First-principles data

Measurements on CdS (F-43m) find a highest zone-centre phonon of 246 cm⁻¹ (film, 4.1 nm, 100 K, in situ resonant Raman). When rock-salt CdS (space group Fm-3m) (+0.5% biaxial strain in the (110) plane) is calculated with HSE (remark: without LO-TO splitting), the highest Γ-point phonon frequency is 128 cm⁻¹.

When H2HgNCl (space group Pmma) (uniaxial ε_[010] = +1%, ε⊥ = 0) is calculated with HSE06+D3 (remark: without LO-TO splitting), the highest Γ-point phonon frequency is 3405 cm⁻¹.